Calculated properties

Compound  Space group  Case  Method  Remark  Result  lab value
KAgLa2S4  Cmcm  -  r²SCAN+D3  -  average volume per atom 26.5 Å³ per atom  -
RbAuCl3  C2/m  -  r²SCAN+rVV10  -  theoretical electronic band gap 0.44 eV  -
BiGaSe3  Cm  -  r²SCAN  -  clamped-ion dielectric permittivity ε(∞) 8.89  -
ScPd2Be3  P6/mmm  -  PBEsol  -  magnetization M 0.00 μ_B/atom  -
S1 Se1 Sn1  P63mc, no. 186  sheet, number of layers: 3  PBE+D3(BJ)  -  cleavage energy Ecl 0.36 J/m^2  -
N1 Ti1  -  ε = -3.6% along [111], all other strain components zero  WC  -  theoretical electronic band gap 0.00 eV  unstrained N1 Ti1 (rock-salt (B1), Fm-3m): band gap 0 eV (a metal, no gap)
H3 Ni1 Y1  Cmcm, no. 63  -  r²SCAN  -  crystal density 5.38 g/cm³; energy relative to the most stable decomposition products 4 meV atom⁻¹; cohesive energy (E_coh) 3.72 eV/atom; N(EF) 0.16 per eV per atom  -
TiNbMoC2  R3m  -  r²SCAN  without LO-TO splitting  highest-frequency Γ mode without LO–TO splitting 627 1/cm  -
Fe1 Na1 O6 Ti2  Amm2, no. 38  -  r²SCAN  -  crystal density 3.68 g/cm³; energy relative to the most stable decomposition products 39 meV atom⁻¹; cohesive energy (E_coh) 5.91 eV/atom  -
Cs2 K2 P2 Zn1  R-3m, no. 166  -  G0W0@r²SCAN (with r²SCAN's spin-orbit coupling added)  -  theoretical direct QP gap (G₀W₀+SOC) 2.40 eV; theoretical ΔEg (direct minus fundamental, SOC-corrected G0W0) 0.27 eV  -
GaBAs2  P-4m2  -  HSE06  -  theoretical electronic band gap 1.05 eV  -
Ag2 F4 Hg1  Pbam, no. 55  -  r²SCAN+rVV10  -  theoretical electronic band gap 0.00 eV  -
Al1 Fe2 O8 Sr3  Pmmm, no. 47  -  r²SCAN  -  crystal density 5.20 g/cm³; energy relative to the most stable decomposition products 59 meV atom⁻¹; cohesive energy (E_coh) 5.52 eV/atom; N(EF) 0.12 per eV per atom  -
Pb2SnCl6  P21/c  -  r²SCAN+rVV10  -  crystal density 5.31 g/cm³; cohesive energy (E_coh) 3.33 eV/atom  -
Pt  -  +4.5% [110] uniaxial strain  PBEsol  -  theoretical electronic band gap 0.00 eV  unstrained Pt (Fm-3m): band gap 0 eV (a metal, no gap)
brizziite (NaSbO3)  -  -  r²SCAN+rVV10  -  theoretical minimum direct band gap 3.79 eV  band gap 3.6 eV (ilmenite)
Ir2 Ru1 Zn1  Cmcm, no. 63  -  PBE  -  bulk modulus B 250 GPa  -
hexagonal GaTe  P63/mmc, no. 194  sheet, 1L  PBE+D3(BJ)  -  cleavage energy Ecl 0.31 J/m^2  -
Br10 Li3 Tl3  P-1, no. 2  -  r²SCAN+rVV10  -  crystal density 5.34 g/cm³; energy relative to the most stable decomposition products 21 meV atom⁻¹; cohesive energy (E_coh) 2.71 eV/atom  -
Cd1 Ni1 O2  Fd-3m, no. 227  -  r²SCAN+U  -  minimum energy spacing between the highest and second-highest valence bands near the band edge 0.00 eV; hole effective mass in the lightest direction 0.97 mₑ; largest principal effective mass of holes 0.97 mₑ; vertical energy spacing from the valence band edge to the next band below 0.00 eV; energy separation between the CBM and the opposite-spin conduction band edge 0.00 eV; magnitude of the exchange splitting of the valence band edge 0.00 eV  -
zircon-type YPO4  -  -  HSE06  -  theoretical electronic band gap 7.84 eV  optical gap 8.55 eV (powder, 7 K, exciton peak in VUV luminescence excitation spectrum)
Au  -  -  BLYP  -  average volume per atom 19.8 Å³ per atom  volume 16.96 Å³/atom (diffraction)
B6 Be1 Cr1 Gd1  Imm2, no. 44  -  PBE  -  magnetization M 0.73 μ_B/atom  -
SrGe2  P-3m1  -  r²SCAN  -  magnetization M 0.00 μ_B/atom  -